- monoclinic CoV2Se4 (space group C2/m): r2SCAN meta-GGA bulk modulus K 71 GPa
- Ag2Co3(P2O7)2 (space group P-1): r2SCAN+U bulk modulus K 104 GPa
- rhombohedral ZnGaAsS (space group R3m): r2SCAN meta-GGA bulk modulus K 74 GPa
- tetragonal Sc4Mg3Ga (space group P4/mmm): r2SCAN meta-GGA bulk modulus K 57 GPa
- Rh2AuSi (space group P4/mmm): r2SCAN meta-GGA bulk modulus K 208 GPa
- RhAuBi4 (space group P4/mmm): r2SCAN+rVV10 bulk modulus K 86 GPa
- monoclinic Ca3YZr2As6 (space group C2/m): r2SCAN meta-GGA bulk modulus K 71 GPa
- MgRh2Zn2 (space group P4/mbm): r2SCAN meta-GGA bulk modulus K 146 GPa
- tetragonal MoWAl (space group I4mm): GGA-PBEsol bulk modulus K 215 GPa
- orthorhombic LaScNi2 (space group Amm2): MACE-MPA-0 (machine-learned potential) bulk modulus K 68 GPa
- Ag2CuP2O7 (space group C2/c): r2SCAN meta-GGA bulk modulus K 57 GPa
- orthorhombic K2In(HF2)S2 (space group C2221): r2SCAN+rVV10 bulk modulus K 37 GPa
- orthorhombic Ag2CuNi (space group Cmmm), superlattice with a 1 + 1 repeat: PET-OMat-S (machine-learned potential) bulk modulus K 121 GPa
- monoclinic MgZnCd2Te3Se (space group Cm): GGA-PBEsol bulk modulus K 44 GPa
- hexagonal AgZn3 (space group P-6m2): r2SCAN meta-GGA bulk modulus K 98 GPa
- Lu2AgZn (space group Fm-3m): r2SCAN meta-GGA bulk modulus K 79 GPa
- Y2Cu2Si3 (space group Cmcm): r2SCAN meta-GGA bulk modulus K 113 GPa
- orthorhombic BaBi2Se4 (space group Cmcm): r2SCAN+rVV10 bulk modulus K 52 GPa
- MnMoN (space group Pmn21): r2SCAN meta-GGA bulk modulus K 201 GPa
- hexagonal PdCN2 (space group P63/mmc): SevenNet-l3i5 (machine-learned potential) bulk modulus K 127 GPa
- cubic Be3Mn4Si3O12S (space group P-43n): PBE0 bulk modulus K 122 GPa [lab value: bulk modulus 111 GPa (helvite, single crystal, single-crystal compression)]
- hexagonal Ir5B4 (space group P63/mmc): r2SCAN meta-GGA bulk modulus K 317 GPa [lab value: Ir5B4 (I41/a): bulk modulus 310 GPa (powder, synchrotron XRD in diamond anvil cell)]
- monoclinic Ca3SeO6 (space group P21/c): r2SCAN meta-GGA bulk modulus K 134 GPa
- MnRh3In2 (space group P-3m1): r2SCAN meta-GGA bulk modulus K 173 GPa